Crystal, Symmetry, Case, Functional, Remark, Result, lab value
tetragonal Sc4Zr2In2ON, I4/mmm, -, rMS-RPBEl, -, volume per atom 18 A^3/atom, -
TlMnAsI6, P312, "neutral As-on-I antisite, 27-atom cell", HSE06 hybrid DFT, doubtful, calculated largest spacing between adjacent energy levels near the Fermi level 1.090 eV; calculated energy separation between the highest filled and lowest empty states 1.090 eV; net spin magnetisation per cell 13 μB; maximum spin magnetic moment on a single atom 4.508 μB, -
tetragonal Cu8Sn(001) surface, I4/mmm, film 5.6 angstroms in thickness, PET-OMAD-S (machine-learned potential), -, surface formation energy 1.5 J/m², -
I-42m Cu2CdSiTe4(110) grown on Fm-3m HoN(100), -, -, r2SCAN+rVV10 with HSE06 band edges, 4f levels left out, VBO (Cu2CdSiTe4 − HoN) -0.07 eV; CBO (Cu2CdSiTe4 − HoN) 0.24 eV, -
hexagonal VNiGa(11-20) surface, P6_3/mmc, film 4.1 angstroms in thickness, HSE06 hybrid DFT, -, WF 4.9 eV, -
tetragonal Sr4CdS5, I4/mmm, -, r2SCAN meta-GGA, -, E_form -2.1 eV/atom, -
spinel Yb2CdS4, -, -, DFT (PBEsol), -, volume per atom 24 A^3/atom, volume 24.24 Å³/atom (diffraction)
2H-BaNiO3, -, -, r2SCAN+U, -, E_form -1.9 eV/atom, -
tetragonal MgCoSn4, I4/mcm, -, r2SCAN meta-GGA, -, logarithmic volume derivative of the magnetic moment 1.36; K 63.9 GPa, -
trigonal KRhBeH6, P312, -, r2SCAN meta-GGA, -, density-of-states mass of conduction electrons 1.4 m0; conduction band effective density of states N_c at 300 K 4.2e+19 per cm³; energy of the next conduction band above the lowest one 2.25 eV; effective mass of a hole (m*_h) 1.0 m0; density of states effective mass of holes 1.8 m0; hole effective density of states (Nv) at 300 K 6e+19 per cm³, -
tetragonal Ba4SrAu2O8, I4/mmm, -, r2SCAN meta-GGA, -, energy above the convex hull 37 meV per atom; cohesive energy E_c 4.74 eV/atom; calculated density 7.53 g/cm3; ΔE_f with SOC -2.116 eV/atom, -
cubic Sc3CSb, Pm-3m, -, r2SCAN meta-GGA, has imaginary modes, most negative phonon frequency -47 cm-1; highest phonon frequency ω_max 542 cm-1, -
a-Al0.62Y0.38Ox, -, -, r2SCAN+rVV10, a learned potential made the glass, mass density (ρ) 4.03 g/cm3, -
tetragonal MnFe3Al4, P4/mmm, -, "PBEsol+DMFT at 600 K with a fixed double counting, paramagnetic", -, "band gap of the paramagnetic state from DMFT 0.0 eV; largest instantaneous local magnetic moment along one axis from DMFT 2.89 μB; DMFT long-time local moment along one axis in the paramagnetic state, maximum over sites 2.45 μB", -
Bi2Mo3O12, P21/c, "N on O's site, site 4e at 0.38 0.21 0.43", r2SCAN with HSE06 band edges, further charges may be stable, trap level E_t − E_v (3+/−) 1.34 eV; trap depth E_c − E_t (3+/−) 2.34 eV, -
C14H14S2, P21/c, -, r2SCAN+rVV10 shifted to the HSE06 gap, -, long-wavelength index of refraction 1.86; clamped-ion dielectric permittivity ε(∞) 3.47; 589 nm refractive index 1.92; birefringence in the long-wavelength limit 0.386; Δn(589 nm) 0.447; Abbe coefficient 20, -
YSc2MgIn4, R-3m, -, r2SCAN meta-GGA, -, hyperbolic bandwidth 0.00 eV; interband ε_2 averaged over 800–2500 nm 39, -
orthorhombic NbSi2, Cmcm, -, r2SCAN meta-GGA, -, bulk modulus B 162 GPa, "NbSi2 (P6222): bulk modulus 191.5 GPa (single crystal, resonant ultrasound spectroscopy)"
4H-SiC, P63mc, S on C's site next to interstitial N, HSE06 hybrid DFT, -, trap level E_t − E_v (+/−) 2.85 eV; trap depth E_c − E_t (+/−) 0.29 eV, -
Ba2DyNbO6, Fm-3m, "(100) surface, ending in O over 2 Ba, from the bulk band edges", r2SCAN meta-GGA, 4f levels left out, surface ionization potential 4.3 eV, -
MgB2O4, Pccn, -, derived from r2SCAN and from diffusion Monte Carlo on cohesion (with LDA's fixed nodes), -, E_coh/V (DMC) 0.701 eV/Å³, -
La6SiSb2Te3, C2/m, -, r2SCAN+rVV10, -, La 5d electron count per atom (filled states) 2.0; La 4f electron count per atom (filled states) 0.2; barycentre of the filled part of the La 4f band referenced to the Fermi energy -1.99 eV; Si 3p electron count per atom (filled states) 3.1; barycentre of the filled part of the Si 3p band referenced to the Fermi energy -1.36 eV; Sb 5s electron count per atom (filled states) 1.5, -
monoclinic Mg8SnSi3O16, Pm, -, r2SCAN meta-GGA, -, strong-absorption onset (α = 10 μm⁻¹) 4.779 eV; reflectance R at λ = 589 nm 6.914 %; 589 nm refractive index 1.714; Im(ñ) at 589 nm 0.000; 193 nm refractive index 1.772; Im(ñ) at 193 nm 0.091, -
monoclinic Ag2HgGeSe3S, Cm, -, r2SCAN+rVV10, -, per cent change in a-axis length for a unit-cell volume change of 1 per cent 0.14; Δb/b (%) per 1% ΔV/V 0.41; per cent change in c-axis length for a unit-cell volume change of 1 per cent 0.41, -